InAs (space group P42/mnm); r²SCAN; minimum optical phonon frequency ω$_{min}$ at the Γ point (imaginary modes negative) 10.18 1/cm; coefficient of linear expansion at 300 K averaged over the three principal axes 4.796 10⁻⁶/K; thermodynamic Grüneisen parameter γ$_{th}$ at 300 K 0.575; isobaric heat capacity C$_{p}$ at T = 300 K 47.70 J/(mol K); absolute entropy at 298.15 K 78.14 J/(mol K); vs lab value: InAs (F-43m): linear thermal expansion coefficient 4.7 10⁻⁶/K (300 K), Grüneisen parameter 0.54 (298 K), standard entropy 75.7 J/(mol K) (single crystal, 298 K); InAs (cubic, F-43m): heat capacity 48 J/(mol K) (273 K)
Nb$_{2}$RuIr$_{3}$ (space group Cmmm); r²SCAN; ΔE$_{hull}$ 0.0 meV per atom; cohesive energy per atom 7.35 eV per atom; density of states at the Fermi energy 0.41 per eV per atom; band value of the electronic specific heat coefficient 5.82 mJ/(mol K²); crystal density 15.78 g/cm³; E$_{form}$ (SOC) -0.592 eV per atom
Zr$_{4}$RhIr (space group I422); r²SCAN; ΔE$_{hull}$ 18 meV per atom; cohesive energy per atom 6.55 eV per atom; density of states at the Fermi energy 1.13 per eV per atom; band value of the electronic specific heat coefficient 15.96 mJ/(mol K²); crystal density 9.06 g/cm³; E$_{form}$ (SOC) -0.662 eV per atom
ThPtH (space group P2$_{1}$/m); r²SCAN; ΔE$_{hull}$ 0.0 meV per atom; cohesive energy per atom 5.65 eV per atom; density of states at the Fermi energy 0.41 per eV per atom; band value of the electronic specific heat coefficient 2.88 mJ/(mol K²); crystal density 13.66 g/cm³; E$_{form}$ (SOC) -0.986 eV per atom
BaAg$_{3}$Al$_{2}$ (space group Cmcm); r²SCAN; ΔE$_{hull}$ 0.0 meV per atom; cohesive energy per atom 3.26 eV per atom; density of states at the Fermi energy 0.45 per eV per atom; band value of the electronic specific heat coefficient 6.30 mJ/(mol K²); crystal density 6.36 g/cm³
Ag6Au2Sb (space group Immm); r²SCAN; ΔE$_{hull}$ 62 meV per atom; cohesive energy per atom 2.95 eV per atom; density of states at the Fermi energy 0.28 per eV per atom; band value of the electronic specific heat coefficient 5.85 mJ/(mol K²); crystal density 11.72 g/cm³; E$_{form}$ (SOC) 0.012 eV per atom
NaInSe$_{2}$ (space group R$\bar{3}$m); r²SCAN; heat capacity at 50 K and constant volume 40.0 J/(mol K); heat capacity at 100 K and constant volume 75.2 J/(mol K); heat capacity at 200 K and constant volume 92.8 J/(mol K); heat capacity at 298 K and constant volume 96.4 J/(mol K); heat capacity at 600 K and constant volume 98.8 J/(mol K); heat capacity at 1000 K and constant volume 99.6 J/(mol K)
MoSi$_{2}$(0 0 1) surface (space group Pnma), film thickness 4.2 Å; PBEsol+DMFT; electronic specific heat coefficient 3.111 mJ/(mol K²)
Nb$_{6}$NiGa (space group Pm$\bar{3}$); PBEsol+DMFT; electronic specific heat coefficient 34.816 mJ/(mol K²)
Gd2Hf2O7 (space group C2/m); r²SCAN; heat capacity at 50 K and constant volume 48 J/(mol K); heat capacity at 100 K and constant volume 110 J/(mol K); heat capacity at 200 K and constant volume 182 J/(mol K); heat capacity at 298 K and constant volume 219 J/(mol K); heat capacity at 600 K and constant volume 256 J/(mol K); heat capacity at 1000 K and constant volume 267 J/(mol K); vs lab value: Gd2Hf2O7 (Fd-3m): heat capacity 224.2 J/(mol K) (298.15 K, adiabatic calorimetry)
NaAlSi (space group P4/nmm); PBEsol; minimum optical phonon frequency ω$_{min}$ at the Γ point (imaginary modes negative) 107.9 1/cm; coefficient of linear expansion at 300 K averaged over the three principal axes 19.43 10⁻⁶/K; in-plane (⊥ c) coefficient of linear thermal expansion at 300 K 17.04 10⁻⁶/K; linear thermal expansion coefficient parallel to the c axis at 300 K 24.23 10⁻⁶/K; thermodynamic Grüneisen parameter γ$_{th}$ at 300 K 1.319; isobaric heat capacity C$_{p}$ at T = 300 K 69.87 J/(mol K)
CaRhN (space group P4$_{2}$/mmc); PBEsol+DMFT; electronic specific heat coefficient 3.639 mJ/(mol K²)
Ti$_{2}$TaBi (space group P4/mmm); PBEsol+DMFT; electronic specific heat coefficient 8.468 mJ/(mol K²)
Mg2TiAu3 (space group P4/mmm); PBEsol+DMFT; electronic specific heat coefficient 18.252 mJ/(mol K²)
chalcopyrite-type NaPN$_{2}$; PET-OMAD-S (machine-learned potential); minimum optical phonon frequency ω$_{min}$ at the Γ point (imaginary modes negative) 150.5 1/cm; coefficient of linear expansion at 300 K averaged over the three principal axes 5.422 10⁻⁶/K; thermodynamic Grüneisen parameter γ$_{th}$ at 300 K 0.886; isobaric heat capacity C$_{p}$ at T = 300 K 64.56 J/(mol K); absolute entropy at 298.15 K 57.40 J/(mol K)
MnGa$_{4}$O$_{8}$ (space group C2/m); r2SCAN+U; phonon entropy at 50 K 8 J/(mol K); phonon entropy at 100 K 42 J/(mol K); phonon entropy at 200 K 130 J/(mol K); phonon entropy at 298 K 213 J/(mol K); phonon entropy at 600 K 400 J/(mol K); phonon entropy at 1000 K 558 J/(mol K)